Calculated properties

r2SCAN meta-GGA predicts that tetragonal LaMg<sub>4</sub>In<sub>15</sub> (P4/mmm, #123) has an unscreened intraband plasma energy of 6.00 eV, a smallest principal Drude plasma energy ħω_p of 4.91 eV, an energy of the lowest plasmon mode of 11.48 eV, a LSPR quality factor −ε′/ε″ (λ = 633 nm) of 2.0, a solar absorptivity of the opaque material of 14 % and a visible light transmittance of a 10 nm film of 16 %.

HSE06 hybrid DFT predicts that tetragonal CuBe<sub>2</sub>GaSe<sub>4</sub> (I-4, #82) has a calculated E<sub>g</sub> (direct) of 2.53 eV.

r2SCAN meta-GGA predicts that monoclinic Fe<sub>2</sub>VSe<sub>4</sub> (C2/m, #12) has a volume scaling exponent of the magnetic moment of 0.10.

GGA-PBEsol predicts that Be2PbSiP4 (I-4) has a min. optical phonon freq. at Γ (imag. as negative) of 105.1 cm^-1, an orientation-averaged phonon thermal conductivity at room temperature of 28.43 W/m-K, a κ<sub>L</sub> perpendicular to c at room temperature of 30.27 W/m-K, a lattice thermal conductivity in the c direction at room temperature of 24.75 W/m-K and an isotopically pure lattice thermal conductivity κ<sub>pure</sub> at room temperature, averaged over x, y and z of 28.73 W/m-K.

r2SCAN+rVV10 predicts that monoclinic Ca<sub>2</sub>YMgTe<sub>4</sub> (P2/m, #10) has a hyperbolic bandwidth of 0.00 eV and an average imaginary part of the interband relative permittivity (800–2500 nm) of 2.8.

r2SCAN+U gives BaCuSi2O6 (I41/acd) a calculated E<sub>g</sub> (direct) of 2.61 eV.

PET-OMat-S (machine-learned potential) predicts that a neutral Ni vacancy (4-fold site) in La2Ni3AgSi4 (P-4m2) (30-atom cell, from the pure elements) has an energy of formation of 1.28 eV.

r2SCAN meta-GGA gives the Ir<sub>Co</sub> defect in cubic ZrCo<sub>4</sub>Au (F-43m, #216) (sublattice concentration 1/16) (remark: doubtful) a net spin magnetic moment per cell of 23.06 Bohr magnetons.

r2SCAN meta-GGA predicts that tetragonal Sc<sub>3</sub>TiNi<sub>4</sub> (P4/mmm, #123) has a calculated band gap of 0.00 eV.

r2SCAN meta-GGA gives rhombohedral LaSb<sub>5</sub>O<sub>12</sub> (R-3m, #166) a dν/dP of the highest-wavenumber mode of 6.5 cm-1/GPa, a mode Grüneisen parameter γ(ω<sub>max</sub>) of 0.74, a lowest Grüneisen parameter among modes from 50 cm-1 upward of -1.23 and a bulk modulus (K) of 91 GPa.

r2SCAN + SOC gives negative charge carriers (e⁻) in monoclinic TlVO<sub>2</sub>(SO<sub>4</sub>)·3H<sub>2</sub>O (P2<sub>1</sub>, #4) (remark: The electrons are so heavy that they may hop rather than move in bands, which the calculation assumes) a S (900 K, doping 1e+18 cm⁻³) of -798 uV/K, a S (900 K, doping 1e+19 cm⁻³) of -600 uV/K, a S (900 K, doping 1e+20 cm⁻³) of -401 uV/K and a S (900 K, doping 1e+21 cm⁻³) of -196 uV/K.

r2SCAN meta-GGA gives the hexagonal Y<sub>3</sub>AgAu<sub>2</sub>In<sub>3</sub>(0001) surface (P-62m, #189) (top layer Y<sub>3</sub>Ag, then Au<sub>2</sub>In<sub>3</sub> and, on the other side, top layer Au<sub>2</sub>In<sub>3</sub>, then Y<sub>3</sub>Ag) an avg. surface energy γ<sub>s</sub> of 1.28 J m-2 and a mean tensile surface stress averaged over in-plane directions of 1.2 N/m.

HSE06+D3 predicts that monoclinic C<sub>7</sub>F<sub>5</sub>N (Pc, #7) has a mean atomic volume of 13.3 Å3/atom. In experiments on C7F5N (Cmce), the volume is 12.91 Å³/atom (180 K, diffraction).

r2SCAN+rVV10 gives tetragonal LiTl<sub>2</sub>AgTe<sub>4</sub> (I-4, #82) an electron density-of-states effective mass of 0.073 m0, an effective conduction band density of states (300 K) of 5e+17 cm^-3, an energy separation between the two lowest conduction bands of 0.97 eV, a hole mass of 0.60 m0, a m<sub>h</sub>* (DOS) of 1.7 m0 and a hole effective density of states (Nv) at room temperature of 5.8e+19 cm^-3.

r2SCAN+U predicts that RbVOF3 (Pbam) has an elastic tensor component C<sub>44</sub> of 17.0 GPa, an elastic tensor component C<sub>55</sub> of 19.8 GPa and an elastic tensor component C<sub>66</sub> of 16.8 GPa.

SCAN+rVV10 gives orthorhombic HfTe<sub>5</sub> (hafnium pentatelluride) (Cmcm, #63) (-1.5% uniaxial deformation along [100]) an energy relative to the unstrained structure of 1.302 meV atom⁻¹ and a uniaxial stress (+ tensile, − compressive) of -0.912 GPa.